At the HSE level, Sr<sub>3</sub>Al<sub>2</sub>O<sub>6</sub> in I4/mmm, #139 shows a computed lowest direct bandgap of 3.90 eV, a computed electronic band gap E<sub>g</sub> with SOC included of 3.68 eV, a crystallographic density D<sub>x</sub> of 4.85 g cm⁻³ and a decomposition energy (negative if stable) of 56 meV atom⁻¹. Measurements on Sr3Al2O6 (Pa-3) find a band gap of 6.3 eV. At the HSE level, Bi<sub>2</sub>CrS<sub>4</sub> in C2/m, #12 shows a computed lowest direct bandgap of 0.83 eV. According to HSE, C2H6TeSBr4 in P-1 has a computed lowest direct bandgap of 2.67 eV, a computed electronic band gap E<sub>g</sub> with SOC included of 2.43 eV and a computed SOC-corrected minimum direct gap of 2.51 eV. At the HSE level, LiSr<sub>2</sub>BiS<sub>4</sub> in Imma, #74 shows a computed lowest direct bandgap of 2.72 eV, a computed electronic band gap E<sub>g</sub> with SOC included of 2.13 eV and a computed SOC-corrected minimum direct gap of 2.14 eV. According to HSE, RuSi<sub>2</sub> in Cmce, #64 has a computed lowest direct bandgap of 1.14 eV and a computed electronic band gap E<sub>g</sub> with SOC included of 1.15 eV. At the HSE level, ordered In<sub>0.75</sub>Al<sub>0.25</sub>P in P-43m, #215 shows a computed lowest direct bandgap of 2.02 eV, a computed electronic band gap E<sub>g</sub> with SOC included of 1.99 eV, a crystallographic density D<sub>x</sub> of 4.24 g cm⁻³ and a decomposition energy (negative if stable) of 11 meV atom⁻¹. Measurements on In0.75Al0.25P (alloy, P63mc) find a band gap of 2.05 eV (nanostructure, 300 K, cathodoluminescence). At the HSE level, (N<sub>2</sub>H<sub>6</sub>)<sub>2</sub>(N<sub>2</sub>H<sub>5</sub>)<sub>2</sub>(P<sub>6</sub>O<sub>18</sub>) in P-1, #2 shows a computed lowest direct bandgap of 6.99 eV and a computed electronic band gap E<sub>g</sub> with SOC included of 6.99 eV. At the GW (G₀W₀@r2SCAN) level, SrTiO<sub>3</sub> in P6<sub>3</sub>/mmc, #194 shows a computed lowest direct bandgap of 3.67 eV, a Z(VBM) of 0.74, a Z<sub>CBM</sub> of 0.75, a computed electronic band gap E<sub>g</sub> with SOC included of 3.67 eV and a computed SOC-corrected minimum direct gap of 3.67 eV. Experiment gives SrTiO3 (Pm-3m) a smallest direct gap of 3.85 eV (spectroscopic ellipsometry at room temperature) and a band gap of 3.2 eV (bulk). At the r2SCAN+rVV10 level, Li2AgIBr2 in Cmc21 shows a computed lowest direct bandgap of 3.50 eV and a computed electronic band gap E<sub>g</sub> with SOC included of 3.35 eV. At the HSE level, Co<sub>2</sub>(OH)<sub>3</sub>Cl in C2/m, #12 shows a computed lowest direct bandgap of 4.33 eV. According to HSE, kermesite (Sb2OS2) in P-1 has a computed lowest direct bandgap of 1.96 eV, a computed electronic band gap E<sub>g</sub> with SOC included of 1.90 eV and a computed SOC-corrected minimum direct gap of 1.90 eV. According to r2SCAN+rVV10, Cs<sub>3</sub>Na<sub>2</sub>CeBr<sub>9</sub> in P-3m1, #164 has a computed lowest direct bandgap of 0.32 eV. According to HSE, Na<sub>3</sub>Cu<sub>2</sub>SbO<sub>6</sub> in C2/m, #12 has a computed lowest direct bandgap of 3.97 eV and a computed electronic band gap E<sub>g</sub> with SOC included of 3.88 eV. According to HSE, GeMoO<sub>4</sub> in I4<sub>1</sub>md, #109 has a computed lowest direct bandgap of 1.10 eV and a crystallographic density D<sub>x</sub> of 6.25 g cm⁻³. According to HSE, Na5AgS3 in C2/c has a computed lowest direct bandgap of 2.56 eV and a computed electronic band gap E<sub>g</sub> with SOC included of 2.56 eV. According to HSE, BSF in P3c1, #158 has a computed lowest direct bandgap of 5.40 eV.